crystal, symmetry, functional, result, measured
CuSeS, P2/m, r2SCAN, ΔE_hull 56 meV atom⁻¹; cohesive energy per atom 3.26 eV atom⁻¹; DOS at the Fermi level 0.45 per eV per atom; band-structure Sommerfeld coefficient γ_band 3.18 mJ/(mol K²); density 5.34 g/cm3, -
Ca2Pt, Fm-3m, r2SCAN, ΔE_hull 13 meV atom⁻¹; cohesive energy per atom 4.09 eV atom⁻¹; DOS at the Fermi level 0.22 per eV per atom; band-structure Sommerfeld coefficient γ_band 1.56 mJ/(mol K²); density 5.48 g/cm3; formation energy per atom including spin-orbit coupling -0.770 eV atom⁻¹, -
SrIrIn4, Cmcm, r2SCAN, ΔE_hull 21 meV atom⁻¹; cohesive energy per atom 3.54 eV atom⁻¹; DOS at the Fermi level 0.43 per eV per atom; band-structure Sommerfeld coefficient γ_band 6.06 mJ/(mol K²); density 8.38 g/cm3; formation energy per atom including spin-orbit coupling -0.456 eV atom⁻¹, -
TmNiGe3, Cmmm, r2SCAN, ΔE_hull 0.0 meV atom⁻¹; DOS at the Fermi level 0.24 per eV per atom; band-structure Sommerfeld coefficient γ_band 2.90 mJ/(mol K²); density 8.48 g/cm3, -
PaCCl, C2/m, r2SCAN+rVV10, ΔE_hull 0.0 meV atom⁻¹; cohesive energy per atom 6.65 eV atom⁻¹; DOS at the Fermi level 0.15 per eV per atom; band-structure Sommerfeld coefficient γ_band 1.08 mJ/(mol K²); density 7.74 g/cm3; formation energy per atom including spin-orbit coupling -1.365 eV atom⁻¹, -
FeCo2PtN, P4/mmm, r2SCAN, ΔE_hull 26 meV atom⁻¹; cohesive energy per atom 5.06 eV atom⁻¹; DOS at the Fermi level 0.54 per eV per atom; band-structure Sommerfeld coefficient γ_band 6.35 mJ/(mol K²); density 11.51 g/cm3; formation energy per atom including spin-orbit coupling -0.135 eV atom⁻¹, -
Ba3Y2OsO9, P-3m1, r2SCAN, ΔE_hull 6 meV atom⁻¹; cohesive energy per atom 6.10 eV atom⁻¹; DOS at the Fermi level 0.38 per eV per atom; band-structure Sommerfeld coefficient γ_band 13.5 mJ/(mol K²); density 6.64 g/cm3; formation energy per atom including spin-orbit coupling -2.906 eV atom⁻¹, -
HfCu2Au, Pmmn, r2SCAN, ΔE_hull 66 meV atom⁻¹; cohesive energy per atom 4.68 eV atom⁻¹; DOS at the Fermi level 0.47 per eV per atom; band-structure Sommerfeld coefficient γ_band 4.48 mJ/(mol K²); density 13.75 g/cm3; formation energy per atom including spin-orbit coupling -0.315 eV atom⁻¹, -
cubic Laves phase PuAl2, -, r2SCAN, ΔE_hull 0.0 meV atom⁻¹; cohesive energy per atom 3.95 eV atom⁻¹; DOS at the Fermi level 0.64 per eV per atom; band-structure Sommerfeld coefficient γ_band 4.56 mJ/(mol K²); density 8.24 g/cm3; formation energy per atom including spin-orbit coupling -0.472 eV atom⁻¹, "density = 8.089 g/cm³ (X-ray density), formation enthalpy = -142.3 kJ/mol (solution calorimetry)"
Ba13Sr3, Amm2, r2SCAN, ΔE_hull 0.0 meV atom⁻¹; cohesive energy per atom 2.05 eV atom⁻¹; DOS at the Fermi level 0.40 per eV per atom; band-structure Sommerfeld coefficient γ_band 14.9 mJ/(mol K²); density 3.27 g/cm3, -
ordered LaTe0.25S0.75, P63/mmc, r2SCAN+rVV10, ΔE_hull 12 meV atom⁻¹; cohesive energy per atom 5.88 eV atom⁻¹; DOS at the Fermi level 0.35 per eV per atom; band-structure Sommerfeld coefficient γ_band 1.66 mJ/(mol K²); density 5.93 g/cm3; formation energy per atom including spin-orbit coupling -2.296 eV atom⁻¹, -
Sc8PTe3Se3, R-3m, r2SCAN, ΔE_hull 93 meV atom⁻¹; cohesive energy per atom 4.78 eV atom⁻¹; DOS at the Fermi level 0.43 per eV per atom; band-structure Sommerfeld coefficient γ_band 15.0 mJ/(mol K²); density 4.75 g/cm3; formation energy per atom including spin-orbit coupling -1.442 eV atom⁻¹, -
MgPdCuAg, F-43m, r2SCAN, ΔE_hull 107 meV atom⁻¹; cohesive energy per atom 3.40 eV atom⁻¹; DOS at the Fermi level 0.32 per eV per atom; band-structure Sommerfeld coefficient γ_band 3.04 mJ/(mol K²); density 8.35 g/cm3, -
Hf3Ni5, Cmcm, r2SCAN, ΔE_hull 40 meV atom⁻¹; cohesive energy per atom 5.75 eV atom⁻¹; DOS at the Fermi level 0.63 per eV per atom; band-structure Sommerfeld coefficient γ_band 11.84 mJ/(mol K²); density 11.98 g/cm3; formation energy per atom including spin-orbit coupling -0.467 eV atom⁻¹, -
ZnGa3Al4, Imm2, r2SCAN, ΔE_hull 103 meV atom⁻¹; cohesive energy per atom 2.94 eV atom⁻¹; DOS at the Fermi level 0.33 per eV per atom; band-structure Sommerfeld coefficient γ_band 6.16 mJ/(mol K²); density 4.65 g/cm3, -
ordered MnNiGe0.25Si0.75, Pm, r2SCAN, ΔE_hull 6 meV atom⁻¹; cohesive energy per atom 4.59 eV atom⁻¹; DOS at the Fermi level 0.29 per eV per atom; band-structure Sommerfeld coefficient γ_band 2.07 mJ/(mol K²); density 6.91 g/cm3, -